crystal & symmetry & functional & formation energy per atom [eV/atom] & experimental value \\
\hline
O$_{4}$SeTe & P2$_{1}$ & r2SCAN+rVV10 & -0.9 & - \\
CrS$_{2}$Tl & R$\bar{3}$m & DFT (r2SCAN) & -0.8 & - \\
CrF$_{6}$Mn$_{2}$ & P4$_{2}$/mnm & r2SCAN+U & -2.8 & - \\
Mn5Co3As2 & P42/mmc & DFT (r2SCAN) & -0.2 & - \\
BeZn3S4 & P-43m & PET-OMAD-S (machine-learned potential) & -0.9 & - \\
Fe$_{2}$O$_{6}$Sb & C2/m & DFT (r2SCAN) & -1.4 & - \\
C$_{2}$SiTi & P3m1 & DFT (r2SCAN) & -0.3 & - \\
EuZr(BO3)2 & P-31c & DFT (r2SCAN) & -3.1 & - \\
Ba$_{3}$N$_{3}$Rh & Cmcm & DFT (PBEsol) & -0.5 & - \\
Fe$_{2}$MnSe$_{3}$Te & P1 & DFT (r2SCAN) & -0.4 & - \\
FeKTe$_{2}$ & C2/c & PET-OMat-S (machine-learned potential) & -0.4 & - \\
HfNiO$_{8}$Ta$_{2}$ & Cm & DFT (PBE) & -2.6 & - \\
zinc blende cadmium sulfide & - & DFT (PBEsol) & -0.6 & formation enthalpy -148 kJ/mol (at 298 K, by oxide melt solution calorimetry) \\
BiCs$_{3}$F$_{6}$ & Fm$\bar{3}$m & DFT (r2SCAN) & -2.8 & - \\
Ga$_{4}$Rb$_{4}$Sn$_{19}$ & P$\bar{4}$3n & r2SCAN+rVV10 & -0.2 & - \\